Na4WO5 (space group P-1, No. 2) by r²SCAN => stiffness matrix element C44 45.6 GPa, stiffness matrix element C55 45.0 GPa, stiffness matrix element C66 38.8 GPa, stiffness matrix element C14 -0.6 GPa, stiffness matrix element C15 -1.3 GPa, stiffness matrix element C16 -0.7 GPa
AgPdRhO4 (space group Imma, No. 74) by r²SCAN => Ag-site Vzz 0.46 ×10²¹ V/m², Ag-site field-gradient asymmetry parameter 0.42, Rh-site Vzz 2.65 ×10²¹ V/m², Rh-site field-gradient asymmetry parameter 0.03
monoclinic ZrO2 (space group P21/c), vacancy of Zr next to interstitial H by PBE0 (remark: the host may rearrange around v_Zr–H_i(0)) => (0/-3) level relative to the valence band maximum 2.16 eV
amorphous Sn77In11Ga6Zn6 oxide by r2SCAN with HSE06's shift (remark: a learned potential made the glass) => computed optical band gap Eg from the Tauc plot 2.257 eV, refractive index (633 nm) 2.067
Mg15Mn (space group P-6m2) by r²SCAN => bulk modulus B 41 GPa
Fe2V(PO4)3 (space group C2/c, No. 15) by r2SCAN+U => formation enthalpy -2.3 eV per atom
K2NaBi (space group P63/mmc), -3% biaxial strain in the (0001) plane, other dimensions held by GGA-PBEsol (remark: without LO-TO splitting) => highest phonon wavenumber at q = 0 (without LO–TO splitting) 166 cm⁻¹
IrPt3Rh4 (space group R-3m, No. 166) by GGA-PBEsol => lowest ω_opt(Γ) (< 0 if imaginary) 105.4 cm⁻¹
CuAu-ordered CuInS2, +1.5% biaxial strain in the (110) plane by HSE (remark: without LO-TO splitting) => highest phonon wavenumber at q = 0 (without LO–TO splitting) 304 cm⁻¹; vs lab value: unstrained CuInS2 (I-42d): highest zone-centre phonon 328 cm⁻¹ (infrared spectroscopy)
TlNdSe2 (space group R-3m, No. 166) by GW (G0W0 from r2SCAN) (remark: 4f levels left out) => computed bandgap energy 2.3 eV
CuAsSe (space group Pnma, No. 62) by r2SCAN+rVV10 => computed bandgap energy 0.0 eV
FeGa2Si (space group P63/mmc, No. 194), -3.6% biaxial strain in the (0001) plane by r²SCAN => unit-cell parameter a 3.831 Å, c lattice constant 8.042 Å, crystal density 7.258 g cm⁻³, avg. NN distance rNN 2.384 Å, shortest center-to-vertex distance in the Fe coordination polyhedron 2.212 Å, distance from Fe to its farthest first-shell neighbor 2.652 Å